DFT results

At the r2SCAN level, SrTh₁₃RuS₁₃ (P4/mmm, no. 123) shows a bulk modulus B0 of 113 GPa.
According to r2SCAN, Ca₂Fe₂Co₃C₄ (Fmmm, no. 69) has a bulk modulus B0 of 197 GPa.
At the AM05 level, InN shows a bulk modulus B0 of 133 GPa. Experimentally, it has a bulk modulus of 140 GPa (wurtzite, X-ray).
According to r2SCAN+rVV10, C₁₉H₁₆N₂OS (P1, no. 1) has a bulk modulus B0 of 12 GPa.
At the r2SCAN level, Nb₂Mn (I4/mmm, no. 139) shows a bulk modulus B0 of 209 GPa.
At the r2SCAN+rVV10 level, Ba₂Sr₂Sb₃ (C2/m, no. 12) shows a bulk modulus B0 of 29 GPa.
According to r2SCAN, ZrGaAl₆ (Cmmm, no. 65) has a bulk modulus B0 of 92 GPa.
According to HSEsol, HfB2O5 (P21/c) has a bulk modulus B0 of 250 GPa. Experiment gives HfB2O5 (P21/c) a bulk modulus of 223 GPa (single crystal, synchrotron single-crystal X-ray diffraction in a diamond anvil cell).
At the r2SCAN level, GdPb₃ (Pm3̄m, no. 221) shows a bulk modulus B0 of 54 GPa.
At the r2SCAN level, HfPtCu (I4mm, no. 107) shows a bulk modulus B0 of 181 GPa.
At the r2SCAN level, Ta₂Se₃ (P2₁/m, no. 11) shows a bulk modulus B0 of 71 GPa.
According to MACE-MPA-0 (machine-learned potential), NaLiTiCrSe₄ (P2, no. 3) (2 + 2 superlattice) has a bulk modulus B0 of 46 GPa.
At the PET-OMAD-S (machine-learned potential) level, MgHgZnS3 (Imm2) shows a bulk modulus B0 of 63 GPa.
At the SevenNet-0+D3(BJ) (machine-learned potential) level, In₄Al₂AsPSb₄ (C2, no. 5) shows a bulk modulus B0 of 50 GPa.
According to r2SCAN+rVV10, La6Co2Pt (P-31m) has a bulk modulus B0 of 22 GPa.
According to r2SCAN, Sc₃B₅O₁₂ (Pmna, no. 53) has a bulk modulus B0 of 214 GPa.